First-principles data

AgReO4 (silver perrhenate) (I4_1/a) / HSE06 / ΔHf -1.25 eV/atom [lab value: formation enthalpy = -735.8 kJ/mol (evaluated thermochemical data)]